the lanthanum cobalt silicide LaCo₂Si₂ (Fmmm) was studied in PBEsol+DMFT, where its coefficient of the T-linear term in the electronic heat capacity equals 9.110 mJ/(mol K²).
intermetallic Mn₂CoAl (F4̄3m) was studied in r²SCAN, where its phonon entropy at 50 K equals 3.6 J/(mol K), its phonon entropy at 100 K equals 21.2 J/(mol K), its phonon entropy at 200 K equals 64.0 J/(mol K), its phonon entropy at 298 K equals 97.6 J/(mol K), its phonon entropy at 600 K equals 162.8 J/(mol K) and its phonon entropy at 1000 K equals 213.2 J/(mol K).
the silver gallium telluride AgGaTe₂ (R3m) was studied in r2SCAN+rVV10, where its convex hull distance ΔE_hull equals 106 meV atom⁻¹, its crystal binding energy relative to isolated atoms equals 3.00 eV atom⁻¹, its density of states at the Fermi energy equals 0.18 per eV per atom, its bare Sommerfeld coefficient equals 1.72 mJ/(mol K²), its calculated density equals 5.85 g/cm³ and its formation energy per atom including spin-orbit coupling equals -0.192 eV atom⁻¹. In the lab, AgGaTe2 (I-42d) shows a cohesive energy of 2.81 eV per atom (mass spectrometry) and a formation enthalpy of -140.2 kJ/mol. In the lab, AgGaTe2 (chalcopyrite, I-42d) shows a density of 5.96 g/cm³.
Within PBEsol+DMFT, the cobalt iridium silicide Co₃Ir₂Si₅ (C2/m) is found to have a coefficient of the T-linear term in the electronic heat capacity of 16.26 mJ/(mol K²).
Within r2SCAN+rVV10, non-crystalline S-Ge-Te (27 at.% Ge and 23 at.% Te, balance S) (remark: a learned potential made the glass) is found to have a vibrational entropy at 300 K of 4.29 k_B per atom and a zero-point energy per atom of 36.5 meV atom⁻¹.
the strontium cobalt boride SrCoB (P4/nmm) was studied in r2SCAN+rVV10, where its convex hull distance ΔE_hull equals 14 meV atom⁻¹, its crystal binding energy relative to isolated atoms equals 4.63 eV atom⁻¹, its density of states at the Fermi energy equals 0.22 per eV per atom, its bare Sommerfeld coefficient equals 1.59 mJ/(mol K²) and its calculated density equals 4.55 g/cm³.
M-TaYO₄ was studied in PBEsol, where its α_V/3 (300 K) equals 7.007 ppm/K, its Grüneisen coefficient at a temperature of 300 K equals 1.300, its heat capacity at constant pressure (300 K) equals 114.96 J/(mol K) and its entropy at 298.15 K equals 114.84 J/(mol K). Measurements on it find a linear thermal expansion coefficient of 10 10⁻⁶/K (polycrystal, 298 to 1673 K, push-rod dilatometry). Measurements on TaYO4 (M' monoclinic, P2/c) find a standard entropy of 115.6 J/(mol K) (powder, 298 K, cryogenic heat capacity measurements).
Within r2SCAN+rVV10, non-crystalline silicon aluminum barium oxide (Al/(Si+Al+Ba) = 0.26, Ba/(Si+Al+Ba) = 0.25) (remark: a learned potential made the glass) is found to have a vibrational entropy at 300 K of 2.15 k_B per atom and a zero-point energy per atom of 88.8 meV atom⁻¹.
intermetallic Pd₄Au₅Zn₂ (P2/m) was studied in r²SCAN, where its convex hull distance ΔE_hull equals 57 meV atom⁻¹, its crystal binding energy relative to isolated atoms equals 3.55 eV atom⁻¹, its density of states at the Fermi energy equals 0.27 per eV per atom, its bare Sommerfeld coefficient equals 7.0 mJ/(mol K²), its calculated density equals 14.51 g/cm³ and its formation energy per atom including spin-orbit coupling equals -0.240 eV atom⁻¹.
Within r²SCAN, TiTa3Fe8 (R3m) is found to have a convex hull distance ΔE_hull of 6 meV atom⁻¹, a crystal binding energy relative to isolated atoms of 5.60 eV atom⁻¹, a density of states at the Fermi energy of 0.88 per eV per atom, a bare Sommerfeld coefficient of 24.8 mJ/(mol K²), a calculated density of 10.76 g/cm³ and a formation energy per atom including spin-orbit coupling of -0.115 eV atom⁻¹.
Within r²SCAN, intermetallic LaGa₂Al₂ (I4/mmm) is found to have a C_V at 50 K of 36.5 J/(mol K), a C_V at 100 K of 78.0 J/(mol K), a C_V at 200 K of 108.5 J/(mol K), a C_V at 298 K of 117.0 J/(mol K), a C_V at 600 K of 122.5 J/(mol K) and a C_V at 1000 K of 124.0 J/(mol K).
Ba7Ag(BO3)6 (P-1) was studied in r²SCAN, where its C_V at 50 K equals 157 J/(mol K), its C_V at 100 K equals 320 J/(mol K), its C_V at 200 K equals 477 J/(mol K), its C_V at 298 K equals 566 J/(mol K), its C_V at 600 K equals 701 J/(mol K) and its C_V at 1000 K equals 758 J/(mol K).
CsGdTe4 (P4/nbm) was studied in r2SCAN+rVV10, where its C_V at 50 K equals 90.6 J/(mol K), its C_V at 100 K equals 128.4 J/(mol K), its C_V at 200 K equals 144.0 J/(mol K), its C_V at 298 K equals 147.0 J/(mol K), its C_V at 600 K equals 148.8 J/(mol K) and its C_V at 1000 K equals 149.4 J/(mol K).
Within r2SCAN+U, the silver chromium fluoride Ag₃CrF₇ (Cmmm) is found to have a convex hull distance ΔE_hull of 0.0 meV atom⁻¹, a density of states at the Fermi energy of 0.41 per eV per atom, a bare Sommerfeld coefficient of 10.6 mJ/(mol K²) and a calculated density of 5.50 g/cm³.
intermetallic ZrPt₄In (Cmcm) was studied in r²SCAN, where its convex hull distance ΔE_hull equals 58 meV atom⁻¹, its crystal binding energy relative to isolated atoms equals 6.03 eV atom⁻¹, its density of states at the Fermi energy equals 0.29 per eV per atom, its bare Sommerfeld coefficient equals 4.08 mJ/(mol K²), its calculated density equals 15.39 g/cm³ and its formation energy per atom including spin-orbit coupling equals -0.863 eV atom⁻¹.
Within PBEsol, the hafnium tungsten carbide Hf₃WC₄ (Pm3̄m) is found to have a lowest zone-center optical phonon frequency (negative if imaginary) of 137.1 cm^-1, an α_V/3 (300 K) of 6.250 ppm/K, a Grüneisen coefficient at a temperature of 300 K of 1.989, a heat capacity at constant pressure (300 K) of 152.72 J/(mol K) and an entropy at 298.15 K of 164.32 J/(mol K).
Within PBEsol+DMFT, intermetallic TiAg₂ (P4/nmm) is found to have a coefficient of the T-linear term in the electronic heat capacity of 4.989 mJ/(mol K²).
Mg4Pd15Te (P4/mmm) was studied in r²SCAN, where its convex hull distance ΔE_hull equals 35 meV atom⁻¹, its crystal binding energy relative to isolated atoms equals 3.94 eV atom⁻¹, its density of states at the Fermi energy equals 0.82 per eV per atom, its bare Sommerfeld coefficient equals 38.6 mJ/(mol K²), its calculated density equals 9.77 g/cm³ and its formation energy per atom including spin-orbit coupling equals -0.409 eV atom⁻¹.
Within r2SCAN+U+rVV10, the cesium manganese iodide Cs₃MnI₅ (I4/mcm) is found to have a phonon entropy at 50 K of 158.4 J/(mol K), a phonon entropy at 100 K of 288.0 J/(mol K), a phonon entropy at 200 K of 434.7 J/(mol K), a phonon entropy at 298 K of 522.0 J/(mol K), a phonon entropy at 600 K of 678.6 J/(mol K) and a phonon entropy at 1000 K of 792.9 J/(mol K).
Within PBEsol+DMFT, Co2Ni2GeSi (P4mm) is found to have a coefficient of the T-linear term in the electronic heat capacity of 24.000 mJ/(mol K²).
Ta8Cr (I4/mmm) was studied in r²SCAN, where its convex hull distance ΔE_hull equals 62 meV atom⁻¹, its crystal binding energy relative to isolated atoms equals 7.41 eV atom⁻¹, its density of states at the Fermi energy equals 1.12 per eV per atom, its bare Sommerfeld coefficient equals 23.67 mJ/(mol K²), its calculated density equals 15.85 g/cm³ and its formation energy per atom including spin-orbit coupling equals 0.050 eV atom⁻¹.
Within r²SCAN, Sr2BiPdO6 (P21/c) is found to have a convex hull distance ΔE_hull of 27 meV atom⁻¹, a crystal binding energy relative to isolated atoms of 4.50 eV atom⁻¹, a density of states at the Fermi energy of 0.18 per eV per atom, a bare Sommerfeld coefficient of 4.2 mJ/(mol K²), a calculated density of 7.10 g/cm³ and a formation energy per atom including spin-orbit coupling of -1.752 eV atom⁻¹.
Within PBEsol, Al₄Li₄SiGe₃ (P4̄3m) is found to have an α_V/3 (300 K) of 12.80 ppm/K, a Grüneisen coefficient at a temperature of 300 K of 1.163, a heat capacity at constant pressure (300 K) of 263.2 J/(mol K) and an entropy at 298.15 K of 281.0 J/(mol K).
intermetallic Mg₃AgAu (C2/m) was studied in r²SCAN, where its convex hull distance ΔE_hull equals 45 meV atom⁻¹, its crystal binding energy relative to isolated atoms equals 2.63 eV atom⁻¹, its density of states at the Fermi energy equals 0.29 per eV per atom, its bare Sommerfeld coefficient equals 3.35 mJ/(mol K²), its calculated density equals 6.75 g/cm³ and its formation energy per atom including spin-orbit coupling equals -0.353 eV atom⁻¹.
Within r²SCAN, CaGa2Al (Pnma) is found to have a convex hull distance ΔE_hull of 16 meV atom⁻¹, a crystal binding energy relative to isolated atoms of 3.30 eV atom⁻¹, a density of states at the Fermi energy of 0.26 per eV per atom, a bare Sommerfeld coefficient of 2.44 mJ/(mol K²) and a calculated density of 4.07 g/cm³.
Within r²SCAN, Mg2IrAl3 (R-3m) is found to have a convex hull distance ΔE_hull of 54 meV atom⁻¹, a crystal binding energy relative to isolated atoms of 3.99 eV atom⁻¹, a density of states at the Fermi energy of 0.31 per eV per atom, a bare Sommerfeld coefficient of 4.32 mJ/(mol K²), a calculated density of 5.37 g/cm³ and a formation energy per atom including spin-orbit coupling of -0.433 eV atom⁻¹.
Within PBEsol, gray As (R3̄m) is found to have an entropy at 298.15 K of 36.39 J/(mol K). In experiments on As (R-3m), the standard entropy is 35.7 J/(mol K) (rhomb, 298 K).
the nickel hafnium oxide NiHfO₃ (R3c) was studied in harmonic phonons (r2SCAN+U, with PBEsol+U's Born charges), where its ω_upper/ω_lower of the lowest-lying phonon gap (r2SCAN+U, 1 if none) equals 1.05, its E_ZPE (r²SCAN+U) equals 63.9 meV atom⁻¹, its phonon entropy at 298 K calculated with r²SCAN+U equals 98.0 J/(mol K) and its phonon heat capacity at 298 K in the harmonic approximation (r2SCAN+U) equals 97.0 J/(mol K).
intermetallic Ca₆NiAg₂ (P2₁/c) was studied in r²SCAN, where its convex hull distance ΔE_hull equals 47 meV atom⁻¹, its crystal binding energy relative to isolated atoms equals 2.68 eV atom⁻¹, its density of states at the Fermi energy equals 0.54 per eV per atom, its bare Sommerfeld coefficient equals 11.52 mJ/(mol K²) and its calculated density equals 3.07 g/cm³.
the intermetallic Rh₃Pt (0001) surface (P6₃/mmc) (slab thickness = 4.4 Å) was studied in PBEsol+DMFT, where its coefficient of the T-linear term in the electronic heat capacity equals 20.888 mJ/(mol K²).
EuThAs2 (R-3m) was studied in r2SCAN+rVV10, where its convex hull distance ΔE_hull equals 0.0 meV atom⁻¹, its crystal binding energy relative to isolated atoms equals 5.37 eV atom⁻¹, its density of states at the Fermi energy equals 0.66 per eV per atom, its bare Sommerfeld coefficient equals 6.24 mJ/(mol K²), its calculated density equals 7.99 g/cm³ and its formation energy per atom including spin-orbit coupling equals -1.665 eV atom⁻¹.
the indium hafnium sulfide InHfS₂ (R3m) was studied in r²SCAN, where its convex hull distance ΔE_hull equals 70 meV atom⁻¹, its crystal binding energy relative to isolated atoms equals 4.95 eV atom⁻¹, its density of states at the Fermi energy equals 0.42 per eV per atom, its bare Sommerfeld coefficient equals 3.92 mJ/(mol K²), its calculated density equals 6.27 g/cm³ and its formation energy per atom including spin-orbit coupling equals -1.280 eV atom⁻¹.